formula & symmetry & system & experiment & functional & remark & result \\
\hline
ordered Sn$_{0.5}$Ge$_{0.5}$Se(001) surface & Pmn2$_1$, No. 31 & - & - & r2SCAN+rVV10 & - & surface energy 0.36 J/m2 \\
ordered TiGe$_{0.5}$Si$_{0.5}$ & P2$_1$/m, No. 11 & - & - & DFT-r2SCAN & - & stiffness coefficient c$_{44}$ 139 GPa; stiffness coefficient c$_{55}$ 87.0 GPa; stiffness coefficient c$_{66}$ 79.9 GPa; stiffness coefficient c$_{15}$ 3.9 GPa; stiffness coefficient c$_{25}$ 1.2 GPa; stiffness coefficient c$_{35}$ 2.1 GPa \\
Ti$_2$MnSeS$_5$ & Cm, No. 8 & - & - & r2SCAN+rVV10 & - & E$_{form}$ -1.31 eV atom⁻¹ \\
cubic PbS (100) deposited on sodalite-type Ca$_4$Al$_6$O$_{13}$ (100) & - & - & - & r2SCAN+rVV10 & - & interfacial work of separation 0.758 J/m2; shortest nearest-neighbour distance across the interface 2.27 Å; potential step due to the interface dipole 1.07 eV \\
Sr$_2$Zn$_3$Ge & Fmmm, No. 69 & - & - & DFT-r2SCAN & - & Fermi-level density of states 0.44 per eV per atom \\
LaPd6ThSe4S4 & P23 & - & - & DFT-r2SCAN & - & G 27 GPa; Young modulus 75 GPa \\
ZrAuGa & P-6m2, No. 187 & - & - & DFT-r2SCAN & - & ρλ product along the least favorable axis 41.7 ×10⁻¹⁶ Ω m² \\
Hf$_5$Ru$_4$Ir & P4/mmm, No. 123 & - & - & DFT-r2SCAN & - & DOS at E$_F$ with SOC 0.30 per eV per atom; cohesive energy per atom with spin-orbit coupling (SOC) 6.98 eV atom⁻¹ \\
CuPd$_2$WTe$_4$ & P-42m, No. 111 & - & - & r2SCAN+rVV10 & - & E$_{form}$ -0.15 eV atom⁻¹ \\
cubic Mn$_3$Ga & Fm-3m, No. 225 & (111) biaxial strain, ε$_∥$ = +3%, ε$_⊥$ = 0 & - & DFT (LDA) & - & strain energy per atom 28.91 meV per atom; avg. in-plane stress (+ = tension) 13.27 GPa \\
C$_{13}$H$_{12}$N$_2$O$_2$ & P-1, No. 2 & biaxially strained by +0.8% in the (001) plane & unstrained C13H12N2O2 (P-1): volume = 10.06 Å³/atom (298 K, diffraction) & r2SCAN+D3(BJ) & - & V/N 9.3 A^3/atom \\
orthorhombic EuF$_3$ & - & - & volume = 12.74 Å³/atom (diffraction) & vdW-DF-cx & - & V/N 12.7 A^3/atom \\
CsTl$_2$In$_3$Br$_6$ & C2/m, No. 12 & - & - & r2SCAN+rVV10 & - & V/N 32.6 A^3/atom \\
ordered Mg$_{0.75}$Cd$_{0.25}$S$_{0.25}$Te$_{0.75}$ & R3m, No. 160 & - & - & DFT-HSE06 & - & lowest zone-centre optic mode frequency (negative when imaginary) 51.78 1/cm \\
C$_{17}$H$_{23}$Cl$_2$N$_3$O$_2$Zn & P1, No. 1 & - & - & r2SCAN+rVV10 & - & average N Bader charge -1.28 e; average H Bader charge 0.04 e; average Zn Bader charge 1.23 e; average C Bader charge 0.31 e; average O Bader charge -1.12 e; average Cl Bader charge -0.69 e \\
Sr3W2O9 & R-3m & on the lattice of Ba3W2O9 & - & DFT-HSE06 & - & theoretical VBM–CBM gap 3.95 eV \\
Na$_5$Hf$_2$F$_{13}$ & C2/m, No. 12 & F-site O, crystallographic site 2d, (x, y, z) = (0, 0.5, 0.5) & - & r2SCAN with HSE06 band edges & - & zero-phonon energy for electron capture at a centre of charge 0 5.17 eV; lattice relaxation energy for electron capture by the 0 charge state 2.30 eV; average phonon energy for electron capture in charge state 0 39 meV; Huang–Rhys factor (lower bound) for electron capture in the 0 charge state 59.5; PL peak position for radiative electron capture by the 0 charge state 2.88 eV \\
delafossite CuCoO2 & R-3m & - & - & r2SCAN+U & - & mean on-site interatomic force constant (IFC) for Cu 177 N/m; mean on-site interatomic force constant (IFC) for Co 521 N/m; mean on-site interatomic force constant (IFC) for O 317 N/m \\
Na$_2$Pb(OH)$_6$ & R-3, No. 148 & - & - & r2SCAN+rVV10 & - & theoretical minimum vertical gap between the valence and conduction bands 3.01 eV; theoretical band gap including spin-orbit coupling 2.88 eV \\
K$_3$Er$_2$YS$_6$ & C2/m, No. 12 & - & - & r2SCAN+rVV10 & - & m$_h$* along a 0.63 mₑ; effective mass of holes in the b direction 0.63 mₑ; out-of-plane hole effective mass (⊥ ab) 3.8 mₑ \\
BaTe3 & P-421m & - & - & r2SCAN + spin-orbit coupling & The undoped crystal's own electrons and holes change the coefficient by 10 μV/K or more up to 10¹⁹ per cm³ at 900 K, and the second set's often at heavier doping and lower temperature too. Those values hang on the gap, and on giving electrons and holes the same relaxation time. r2SCAN usually makes a gap too narrow. HSE06 gives these bands a gap of 1.38 eV & intrinsic σ/τ at 600 K 0.00064 ×10¹⁸ per Ω m s; intrinsic σ/τ at 900 K 0.029 ×10¹⁸ per Ω m s \\
Ir & - & substitutional Na impurity, 1 out of 27 & - & DFT-r2SCAN & - & density of states within about 0.4 eV of the Fermi energy 0.914 states/eV per atom \\
Na$_3$Tl(PO$_4$)$_2$ & C2/m, No. 12 & - & - & DFT-r2SCAN & - & mean Bader basin volume V$_{Bader}$ of Na 8.3 Å3; mean Bader basin volume V$_{Bader}$ of Tl 15.3 Å3; mean Bader basin volume V$_{Bader}$ of P 2.9 Å3; mean Bader basin volume V$_{Bader}$ of O 15.5 Å3 \\
HfCrCo$_4$ & F-43m, No. 216 & - & - & DFT-r2SCAN & - & total magnetic moment per atom 1.60 μ_B/atom \\